Calculated properties

Task: estimate the r2SCAN+rVV10 result for calcium arsenide (R-3c, rhombohedral).
Answer: bulk modulus 41 GPa

Task: estimate the PBEsol result for B2C2Y (Pbam, orthorhombic).
Answer: bulk modulus 189 GPa
When B2C2Y (P4/mbm) is measured, the bulk modulus is 116 GPa (polycrystal).